Calculated properties

[DFT (r2SCAN)] SrSn4 (No. 63): real permittivity ε′ at 633 nm = -22, imaginary part of the dielectric constant at a wavelength of 633 nm = 20
[DFT (r2SCAN)] Sr2YPt4Sn3 (No. 115): Y 4d electron count per atom (filled states) = 2.1, Y 4d-band center vs. EF (occupied states) = -2.76 eV, Pt 5d electron count per atom (filled states) = 9.2, Pt 5d-band center vs. EF (occupied states) = -3.36 eV, Sn 5s electron count per atom (filled states) = 1.5, Sn 5s-band center vs. EF (occupied states) = -7.87 eV
[DFT (r2SCAN)] LiLa2AgO2S2 (P-4m2): electric field gradient Vzz at Li = -0.021 ×10²¹ V/m², EFG asymmetry parameter η at the Li site = 0.00, unsigned quadrupole coupling constant (QCC) of Li = 0.020 MHz, highest-frequency Li NQR line = 0.010 MHz, electric field gradient Vzz at Ag = -1.92 ×10²¹ V/m², EFG asymmetry parameter η at the Ag site = 0.00
[DFT (r2SCAN)] La4InCl5 (No. 2), Se_Cl center (site 2 of 3), substitution level 1/20: length of lattice vector a = 4.162 Å, b-axis lattice constant = 8.942 Å, length of lattice vector c = 9.497 Å, mean dopant-site bond length (CN = 4) = 3.005 Å, change in cell volume per atom = 1.755 %
[DFT (r2SCAN)] Au3Cu (No. 139): heat of formation = -0.02 eV atom⁻¹ [experimental value: Au3Cu (phase not stated): formation enthalpy -16.1 kJ/mol (298 K)]
[DFT (r2SCAN)] NbRuPt2 (No. 123): electric field gradient Vzz at Nb = 0.43 ×10²¹ V/m², EFG asymmetry parameter η at the Nb site = 0.00, unsigned quadrupole coupling constant (QCC) of Nb = 3.35 MHz, highest-frequency Nb NQR line = 0.558 MHz, EFG asymmetry parameter η at the Ru site = 0.00
[DFT (r2SCAN)] Ga7Al2 (No. 162): absorption cross section per unit volume of a small sphere in water from 400 to 700 nm = 1.4 μm²/μm³, absorption cross section per unit volume of a small sphere in water from 700 to 1350 nm = 0.41 μm²/μm³
[r2SCAN+rVV10] Li2CdZnGa6As8(100) slab (No. 25): surface energy σ = 0.80 J/m^2
[DFT (r2SCAN)] TaPd5Au2 (No. 139): elastic shear modulus = 57.1 GPa, Young's modulus of elasticity = 155 GPa, Poisson coefficient = 0.36, mass per unit volume = 14.6 g cm⁻³, hydrostatic bulk modulus = 184 GPa, universal elastic anisotropy index = 0.34
[r2SCAN+rVV10] orthorhombic NiSi(011) on orthorhombic NiGe(011): ideal work of separation (W_sep) = 3.36 J/m^2, shortest interatomic distance across the interface = 2.32 Å, work function of NiSi minus that of NiGe = 0.0441 eV
[BLYP] B2 HfCo (No. 221): heat of formation = -0.41 eV atom⁻¹ [experimental value: formation enthalpy -85.6 kJ/mol, or -0.4436 eV/atom (298 K, direct synthesis calorimetry)]
[DFT (r2SCAN)] Sc3Mg3PdAu2 (No. 189): Sc 3d PDOS at EF (states/eV/Sc atom) = 1.64, Pd 4d PDOS at EF (states/eV/Pd atom) = 0.15, Au 5d PDOS at EF (states/eV/Au atom) = 0.076